Task: estimate the r2SCAN result for Hf3Co2In3 in P-62m.
Answer: magnetic moment 0.00 Bohr magnetons per atom

Q: What does PBE+D3 give for NaYbS2 in R-3m (remark: in its own antiferromagnetic order)?
A: The magnetic moment is 0.00 Bohr magnetons per atom.
Measurements on it find a saturation moment per atom of 0.4 μB (in a saturating field, in the basal plane, high-field magnetization).

Q: What does HSE06 give for Rh2Co in P-3m1?
A: The magnetic moment is 0.89 Bohr magnetons per atom.

Q: What does r2SCAN+rVV10 give for Rb2TcBr4Cl2 in I4/mmm?
A: The magnetic moment is 0.00 Bohr magnetons per atom.

Q: What does PBEsol give for Nb2IrB2 in Cmmm?
A: The magnetic moment is 0.00 Bohr magnetons per atom.

Q: What does r2SCAN+rVV10 give for Tl4UPu3Te8 in R-3m?
A: The magnetic moment is 0.00 Bohr magnetons per atom.

Q: What does r2SCAN give for Na3Eu(PO4)2 in C2/m?
A: The magnetic moment is 0.00 Bohr magnetons per atom.

Task: estimate the r2SCAN+U+rVV10 result for MnCl2·2H2O in C2/m.
Answer: magnetic moment 0.00 Bohr magnetons per atom

Q: What does r2SCAN+SOC give for MnCu2Al Heusler alloy in Fm-3m?
A: The magnetic moment is 0.96 Bohr magnetons per atom.
In the lab, it shows a saturation moment per atom of 1.03 μB (L2_1).

Q: What does r2SCAN+rVV10 give for TlTaF8 in C2/m?
A: The magnetic moment is 0.00 Bohr magnetons per atom.

Task: estimate the r2SCAN+D4 result for TmY2O3BrCl2 in P-3m1 (remark: 4f moments left out).
Answer: magnetic moment 0.00 Bohr magnetons per atom

Task: estimate the PBEsol result for Cr2ZrS4 in C2/m (in the ferromagnetic phase).
Answer: magnetic moment 0.85 Bohr magnetons per atom

Q: What does r2SCAN give for AgOF in P-1?
A: The magnetic moment is 0.00 Bohr magnetons per atom.

Task: estimate the r2SCAN result for RbTa8C4O2Se6 in P-3m1.
Answer: magnetic moment 0.00 Bohr magnetons per atom

Task: estimate the r2SCAN result for CaZrSe2 in R-3m.
Answer: magnetic moment 0.00 Bohr magnetons per atom

Q: What does r2SCAN give for ScZr14Ti in Amm2?
A: The magnetic moment is 0.04 Bohr magnetons per atom.